Computed values

Calculations on KNa2B3O6 (space group Cc) (no spin) with r2SCAN yield a calculated smallest direct gap of 4.83 eV.
Calculations on RhBiSe (space group P2₁3) with HSE06 yield a calculated smallest direct gap of 1.03 eV.
Calculations on Li6CaPb2O6 (space group R-3) with HSE06 yield a calculated smallest direct gap of 3.42 eV.
With HSE06, we obtain for hexagonal barium hydride a calculated smallest direct gap of 3.73 eV.
Calculations on Au₃CuS₂ (space group C2/m) with r2SCAN yield a calculated smallest direct gap of 2.13 eV.
With HSE06, we obtain for chalcopyrite NaPN2 (space group I-42d) a calculated smallest direct gap of 6.36 eV.
With HSE06, we obtain for Ba2LaSbO6 (space group Fm-3m) a calculated smallest direct gap of 5.83 eV.
Calculations on LiLa2RuO6 (space group P21/c) with r2SCAN yield a calculated smallest direct gap of 1.37 eV.
Calculations on rock-salt strontium selenide (space group Fm3̄m) with HSE06 yield a calculated smallest direct gap of 3.70 eV. Measurements on it find a smallest direct gap of 4.47 eV (NaCl type, single crystal, 2 K, direct gap at X point).
Calculations on MoLa₂Sr₂O₈ (space group C2/m) with HSE06 yield a calculated smallest direct gap of 3.96 eV.
Calculations on TaLaN₃ (space group Pbam) with r2SCAN yield a calculated smallest direct gap of 0.20 eV.
With HSE06, we obtain for BeCaSiO₄ (space group Cc) a calculated smallest direct gap of 7.09 eV.
With HSE06, we obtain for BeK₄As₂ (space group R3̄m) a calculated smallest direct gap of 1.63 eV.
Calculations on AuK₂CsO₂ (space group Pnnm) with HSE06 yield a calculated smallest direct gap of 2.97 eV.
With HSE06, we obtain for BiC₂O₃ (space group C2/m) a calculated smallest direct gap of 3.76 eV.
With PBE0, we obtain for KScS₂O₈ (space group C2/m) a calculated smallest direct gap of 7.35 eV, a crystal density of 2.48 g/cm3 and an energy relative to the most stable decomposition products of 21 meV atom⁻¹. Experimentally, it has a density of 2.49 g/cm³ (monoclinic, KFe(SO4)2 type, directly measured density).
Calculations on Ge₂ClF₃ (space group C222₁) with HSE06 yield a calculated smallest direct gap of 4.67 eV.
Calculations on NaCON (space group R-3c) with PBE0 yield a calculated smallest direct gap of 7.20 eV and a crystal density of 2.47 g/cm3. Measurements on it find an optical gap of 5.06 eV (powder, UV/Vis absorption edge).
Calculations on PdFeTl₂F₆ (space group P4/mmm) with r2SCAN+U yield a calculated smallest direct gap of 0.74 eV.
Calculations on SrLiSb (space group Pnma) with HSE06 yield a calculated smallest direct gap of 1.18 eV and a calculated SOC-corrected band gap of 1.00 eV.
Calculations on PtLiKTe₂ (space group P2₁/m) with HSE06 yield a calculated smallest direct gap of 1.86 eV.
Calculations on beryllium hydride (BeH₂) (space group I4̄2d) with HSE06 yield a calculated smallest direct gap of 7.09 eV.
With HSE06, we obtain for AgLiGe₂Te₃ (space group R3m) a calculated smallest direct gap of 1.37 eV.
Calculations on Sr2CoSbO6 (space group C2/m) (no spin) with r2SCAN+U yield a calculated smallest direct gap of 1.48 eV.
Calculations on bismuth chloride (BiCl₃) (space group P6₃) with HSE06 yield a calculated smallest direct gap of 4.46 eV.
Calculations on BaSi₃P₂S₄ (space group P2₁) with HSE06 yield a calculated smallest direct gap of 2.82 eV.
Calculations on potassium bromate (KBrO₃) (space group R3m) with HSE06 yield a calculated smallest direct gap of 5.00 eV.
Calculations on CsBrCl₄ (space group P1̄) with HSE06 yield a calculated smallest direct gap of 3.74 eV.
With HSE06, we obtain for LiBS2 (space group Pna21) a calculated smallest direct gap of 4.52 eV.
With HSE06, we obtain for BeSrP₄O₁₂ (space group C2) a calculated smallest direct gap of 6.54 eV and a crystal density of 2.32 g/cm3.
With r2SCAN, we obtain for TiAlKO₄ (space group I4̄) a calculated smallest direct gap of 5.20 eV.
Calculations on LiMgSiPN4 (space group I-4) with HSE06 yield a calculated smallest direct gap of 5.50 eV.